1. rock-salt BaSe [Fm-3m], -1% biaxial strain in the (001) plane: GGA-PBEsol G_VRH 23.44 GPa, VRH Young's modulus 59.63 GPa, E(ε) − E(0) 2.601 meV per atom, half-trace of the in-plane stress tensor (compression negative) -1.110 GPa, Poisson's ratio (Voigt–Reuss–Hill average) 0.272
2. GeLuPd [P63mc, hexagonal]: MACE-MPA-0 (machine-learned potential) G_VRH 38.97 GPa, VRH Young's modulus 104.8 GPa, c11 188.3 GPa, c12 120.6 GPa, c13 77.63 GPa, c33 127.1 GPa
3. cubic diamond (carbon): PET-OMAD-S (machine-learned potential) G_VRH 471.1 GPa, VRH Young's modulus 1031 GPa, c11 960.4 GPa, c12 155.8 GPa, c44 523.4 GPa, Poisson's ratio (Voigt–Reuss–Hill average) 0.095 [experimental value: shear modulus 530 GPa (diamond), Young's modulus 1000 GPa (diamond, type IIa), C11 1076.4 GPa (cubic, 298 K), C12 125 GPa (diamond, 300 K), C44 577 GPa (diamond, 293 K), Poisson's ratio 0.069 (isotropic average of measured elastic constants)]
4. ordered Ta0.5Nb0.5 [Pm-3m, cubic]: PET-OMat-S (machine-learned potential) G_VRH 18.18 GPa, VRH Young's modulus 52.74 GPa, c11 225.3 GPa, c12 152.9 GPa, c44 11.02 GPa, Poisson's ratio (Voigt–Reuss–Hill average) 0.450
5. ZnSe (zinc selenide) [Cmc21, orthorhombic]: PET-OMAD-S (machine-learned potential) G_VRH 29.02 GPa, VRH Young's modulus 75.66 GPa, Poisson's ratio (Voigt–Reuss–Hill average) 0.303, speed of sound (longitudinal, polycrystalline) 4.382 km/s, S-wave velocity of the polycrystalline material 2.328 km/s, elastic Debye temperature θD 274.8 K [experimental value: ZnSe (F-43m): shear modulus 29.1 GPa, Young's modulus 71 GPa (Kodak Irtran 4), Poisson's ratio 0.29, longitudinal speed of sound 4.37 km/s, transverse speed of sound 2.46 km/s, Debye temperature 275 K (low-temperature limit)]
6. Ag2GaSc [Fm-3m, cubic]: PET-OMAD-S (machine-learned potential) G_VRH 16.24 GPa, VRH Young's modulus 46.09 GPa, c11 97.13 GPa, c12 93.85 GPa, c44 46.55 GPa, Poisson's ratio (Voigt–Reuss–Hill average) 0.419
7. C3Nb2Ta [P-3m1, trigonal]: PET-OMAD-S (machine-learned potential) G_VRH 140.6 GPa, VRH Young's modulus 361.6 GPa, c11 462.0 GPa, c12 173.0 GPa, c13 211.7 GPa, c33 416.5 GPa
8. AlCu2GaSe4 [I-4, tetragonal]: GGA-PBEsol G_VRH 30.11 GPa, VRH Young's modulus 79.26 GPa, highest Γ-point phonon frequency of the simulation cell 342.7 1/cm, excess enthalpy over a mechanical mixture of I-42d CuGaSe2 and I-42d CuAlSe2 1.227 meV per atom, Poisson's ratio (Voigt–Reuss–Hill average) 0.316, speed of sound (longitudinal, polycrystalline) 4.631 km/s
9. Ga3O6Sc [R3, rhombohedral]: SevenNet-l3i5 (machine-learned potential) G_VRH 73.37 GPa, VRH Young's modulus 194.1 GPa, c11 314.9 GPa, c12 156.6 GPa, c13 110.3 GPa, c33 272.4 GPa
10. delafossite cuprous aluminate [R-3m, rhombohedral], at 6 GPa: GGA-PBEsol G_VRH 84.17 GPa, VRH Young's modulus 222.4 GPa, c11 336.7 GPa, c12 92.00 GPa, c13 111.7 GPa
11. ordered Cd0.5Hg0.5Se [P3m1, trigonal]: GGA-PBEsol (remark: doubtful) G_VRH 13.67 GPa, VRH Young's modulus 37.67 GPa, c11 70.89 GPa, c12 46.14 GPa, c13 37.03 GPa, c33 81.61 GPa
12. ordered Cd0.5Zn0.5S [P3m1, trigonal]: PET-OMAD-S (machine-learned potential) G_VRH 23.29 GPa, VRH Young's modulus 62.50 GPa, c11 94.73 GPa, c12 50.75 GPa, c13 45.53 GPa, c33 122.7 GPa